When Ba2PdUS6 in C2/m, #12 is calculated with r2SCAN+rVV10, the volume is 24.7 Å³/atom. We ran r²SCAN on Ca2MgPd2 in Immm, #71 and found that its volume is 22.6 Å³/atom. In the lab, K2AlF5 (P4/mmm) shows a volume of 16.45 Å³/atom (diffraction). We ran r2SCAN+rVV10 on K2AlF5 in P4/mmm, #123 and found that its volume is 15.6 Å³/atom. When Li3Ce2MnS6 in C2/m is calculated with r²SCAN, the volume is 20.4 Å³/atom. When Pb3Zn3S4Te2 in P3m1, #156 is calculated with BEEF-vdW, the volume is 30.2 Å³/atom. When Cu3AgIn5 in I-4m2, #119 is calculated with r²SCAN, the volume is 20.2 Å³/atom. When NaRhF6 in R-3, #148 is calculated with GGA-PBEsol, the volume is 15.3 Å³/atom. We ran r²SCAN on La2RuAgZn in P21/m, #11 and found that its volume is 24.3 Å³/atom. We ran r²SCAN on Dy4RhIn in F-43m, #216 and found that its volume is 26.1 Å³/atom. We ran mBEEF on A15 V3Ga in Pm-3n and found that its volume is 13.3 Å³/atom. When ZrAl3-type Pd3In in I4/mmm, #139 ((110)-plane biaxial strain: -0.5%) is calculated with GGA-PBEsol, the volume is 15.6 Å³/atom. We ran r²SCAN on TaRhZn in P-62m (no spin) and found that its volume is 15.0 Å³/atom.